Simulation summary

Mg2GeSe4 (space group I-42m); r²SCAN; a: 6.166 Å; lattice parameter c: 10.20 Å; volumetric mass density: 3.746 g cm⁻³; average nearest-neighbor distance: 2.425 Å
tetragonal HfTiSb (space group P4/nmm, #129); r²SCAN; a: 3.918 Å; lattice parameter c: 7.846 Å
orthorhombic Ca₂MgPd₂ (space group Immm, #71); r²SCAN; a: 4.310 Å; lattice parameter b: 5.904 Å; lattice parameter c: 8.896 Å; volumetric mass density: 4.655 g cm⁻³; average nearest-neighbor distance: 2.837 Å; minimum first-shell coordination distance d_min of Ca: 3.098 Å
trigonal Nb₂W₄Mo₃ (space group P3̄m1, #164); r²SCAN; a: 4.512 Å; lattice parameter c: 8.294 Å; volumetric mass density: 13.73 g cm⁻³; average nearest-neighbor distance: 2.743 Å
α-SnSe (space group Pnma); r2SCAN+rVV10; a: 11.60 Å; lattice parameter b: 4.131 Å; lattice parameter c: 4.573 Å; volumetric mass density: 5.994 g cm⁻³; average nearest-neighbor distance: 2.756 Å; minimum first-shell coordination distance d_min of Sn: 2.756 Å; vs experiment: a = 11.502, b = 4.153, c = 4.443 Å (alpha-SnSe, GeS type, orthorhombic Pnma, Pnma setting, powder x-ray diffraction, on the paper's own axes), density = 6.18 g/cm³ (theoretical (fully dense) density)
orthorhombic SrZrO₃ (space group Imma, #74); HSE; a: 5.815 Å; lattice parameter b: 8.165 Å; lattice parameter c: 5.824 Å; volumetric mass density: 5.449 g cm⁻³; average nearest-neighbor distance: 2.173 Å; vs experiment: SrZrO3 (Pnma): density = 5.48 g/cm³
cubic Co₄B₆O₁₃ (space group I4̄3m, #217), point defect Fe_Co, 1 in 8; r²SCAN (remark: not the ground state); a: 7.472 Å; mean dopant-site bond length (CN = 4): 1.992 Å; lattice volume change on a per-atom basis: 0.236 %
KC (space group Immm); HSE (remark: doubtful: two programs disagree under PBEsol); a: 4.782 Å
NaSc(SeO3)2 (space group Pnma); r2SCAN+D4; a: 12.690 Å; lattice parameter b: 5.483 Å; lattice parameter c: 8.107 Å; vs experiment: a = 12.807, b = 5.465, c = 8.141 Å (298 K, diffraction, on the paper's own axes)
Mg6Si2NF (space group Fm-3m), +1.6% biaxial strain in the (111) plane; r²SCAN; a: 8.592 Å; volumetric mass density: 2.462 g cm⁻³; average nearest-neighbor distance: 2.273 Å; minimum first-shell coordination distance d_min of Si: 3.010 Å; distance from silicon to the furthest atom in its first coordination sphere: 3.062 Å; out-of-plane strain normal to (111): -0.785 %
CdI2-type MgI₂; revPBE (remark: it relaxed far from the starting structure); a: 4.267 Å; lattice parameter c: 9.494 Å; vs experiment: a = 4.14 Å (CdI2 type)
orthorhombic In₄NAs₃ (space group Amm2, #38), -1.5% biaxial strain in the (001) plane; r²SCAN; a: 4.046 Å; lattice parameter b: 8.158 Å; lattice parameter c: 11.89 Å; volumetric mass density: 5.909 g cm⁻³; average nearest-neighbor distance: 2.404 Å; minimum first-shell coordination distance d_min of As: 2.546 Å
triclinic Mg₂CdSn₃O₆ (space group P1, #1); r2SCAN+D3(BJ); a: 5.405 Å; lattice parameter b: 5.427 Å; lattice parameter c: 7.652 Å
rhombohedral HgGa₄As₄Se (space group R3m, #160); r²SCAN; a: 4.045 Å; lattice parameter c: 50.53 Å; volumetric mass density: 5.971 g cm⁻³; average nearest-neighbor distance: 2.459 Å
cubic Ca₂AgIn (space group Fm3̄m, #225); r²SCAN; a: 7.539 Å; volumetric mass density: 4.694 g cm⁻³; average nearest-neighbor distance: 3.265 Å
orthorhombic Mn₃P (space group Cmcm, #63); GGA-PBEsol; a: 3.453 Å; lattice parameter b: 14.83 Å; lattice parameter c: 3.450 Å; volumetric mass density: 7.362 g cm⁻³; average nearest-neighbor distance: 2.260 Å; minimum first-shell coordination distance d_min of Mn: 2.216 Å; vs experiment: Mn3P (I-4): density = 6.7 g/cm³
M-YTaO₄ (space group C2/c, #15), point defect Ce_Y, 1 in 4; GGA-PBEsol; a: 6.962 Å; lattice parameter b: 10.98 Å; lattice parameter c: 5.061 Å; mean dopant-site bond length (CN = 8): 2.412 Å; lattice volume change on a per-atom basis: 2.016 %
Ba3Mg2As4 (space group C2/m), at 6 GPa; r²SCAN; a: 16.59 Å; lattice parameter b: 4.437 Å; lattice parameter c: 7.028 Å; volumetric mass density: 5.270 g cm⁻³; average nearest-neighbor distance: 2.776 Å; minimum first-shell coordination distance d_min of Ba: 3.194 Å
monoclinic C₃ClN (space group P2₁/m, #11), at 1.5 GPa; HSE06+D3; a: 4.827 Å; lattice parameter b: 5.845 Å; lattice parameter c: 5.906 Å; volumetric mass density: 1.721 g cm⁻³; average nearest-neighbor distance: 1.265 Å; minimum first-shell coordination distance d_min of C: 1.159 Å
clinopyroxene LiCrGe₂O₆ (space group P2₁/c, #14); GGA-PBEsol; a: 9.576 Å; lattice parameter b: 8.673 Å; lattice parameter c: 5.318 Å; crystallographic angle β: 103.03 deg; vs experiment: a = 9.792, b = 8.715, c = 5.335 Å (monoclinic pyroxene, low-temperature, 2 K, neutron powder diffraction, on the paper's own axes)
orthorhombic Ni₃Pd₃AgBi (space group Amm2, #38), spins ferromagnetic; GGA-PBEsol; a: 3.917 Å; lattice parameter b: 7.820 Å; lattice parameter c: 7.502 Å; volumetric mass density: 11.74 g cm⁻³; average nearest-neighbor distance: 2.647 Å
tetragonal Co₂Pt₃Ni₂ (space group I4mm, #107); r²SCAN; a: 2.669 Å; lattice parameter c: 25.30 Å; volumetric mass density: 15.13 g cm⁻³; average nearest-neighbor distance: 2.557 Å; minimum first-shell coordination distance d_min of Co: 2.472 Å; distance from cobalt to the furthest atom in its first coordination sphere: 2.669 Å
rock-salt HgO (space group Fm3̄m, #225), at 16 GPa; r²SCAN; a: 4.726 Å; volumetric mass density: 13.63 g cm⁻³; average nearest-neighbor distance: 2.363 Å; minimum first-shell coordination distance d_min of Hg: 2.363 Å; distance from mercury to the furthest atom in its first coordination sphere: 2.363 Å; relative volume change: -8.923 %; vs experiment: HgO (montroydite, orthorhombic, Pnma) at ambient pressure: density = 11.1 g/cm³ (277 K)
monoclinic Ag₃Cu₅ (space group P2/m, #10), +1.5% biaxial strain in the (001) plane; r²SCAN; a: 5.512 Å; lattice parameter b: 2.773 Å; lattice parameter c: 7.290 Å; volumetric mass density: 9.560 g cm⁻³; average nearest-neighbor distance: 2.620 Å; minimum first-shell coordination distance d_min of Ag: 2.603 Å